orthorhombic Co3Pt5 [Cmmm] by r²SCAN+DMFT at 600 K with a fixed double counting -> magnetic ions' share of the states at the poorer edge of the gap by DMFT, taken as 0 if there is no gap or a wide band sets it 0.00 %, electronic heat capacity coefficient by DMFT 119.2 mJ/(mol K²)
orthorhombic CoTe2 [Pnnm] by r²SCAN+DMFT at 600 K with a fixed double counting -> magnetic ions' share of the states at the poorer edge of the gap by DMFT, taken as 0 if there is no gap or a wide band sets it 0.00 %, electronic heat capacity coefficient by DMFT 14.22 mJ/(mol K²) [expt.: Sommerfeld coefficient = 12.45 mJ/(mol K²) (below 7 K, from the heat capacity, on a single crystal)]
gamma-TiAl by r²SCAN+DMFT at 600 K with a fixed double counting -> magnetic ions' share of the states at the poorer edge of the gap by DMFT, taken as 0 if there is no gap or a wide band sets it 0.00 %, electronic heat capacity coefficient by DMFT 4.78 mJ/(mol K²)
TaVMo [Imma] by PBEsol+DMFT at 600 K with a fixed double counting -> magnetic ions' share of the states at the poorer edge of the gap by DMFT, taken as 0 if there is no gap or a wide band sets it 0.00 %, electronic heat capacity coefficient by DMFT 3.66 mJ/(mol K²)
orthorhombic MgTi4N5 [Immm] by r²SCAN+DMFT at 600 K with a fixed double counting -> magnetic ions' share of the states at the poorer edge of the gap by DMFT, taken as 0 if there is no gap or a wide band sets it 0.00 %, electronic heat capacity coefficient by DMFT 7.9 mJ/(mol K²)
monoclinic ScHf4NbSi4 [Pm], double counting: fixed, bands: r2scan, kelvin: 600 by r²SCAN+DMFT at 600 K with a fixed double counting -> magnetic ions' share of the states at the poorer edge of the gap by DMFT, taken as 0 if there is no gap or a wide band sets it 0.00 %, electronic heat capacity coefficient by DMFT 15.5 mJ/(mol K²)
multilayer Ti3C2 MXene by PBEsol+DMFT at 600 K with a fixed double counting -> magnetic ions' share of the states at the poorer edge of the gap by DMFT, taken as 0 if there is no gap or a wide band sets it 0.00 %, electronic heat capacity coefficient by DMFT 3.75 mJ/(mol K²)
orthorhombic Ti4TaB6 [Amm2], double counting: fixed, bands: r2scan, kelvin: 600 by r²SCAN+DMFT at 600 K with a fixed double counting -> magnetic ions' share of the states at the poorer edge of the gap by DMFT, taken as 0 if there is no gap or a wide band sets it 0.00 %, electronic heat capacity coefficient by DMFT 9.3 mJ/(mol K²)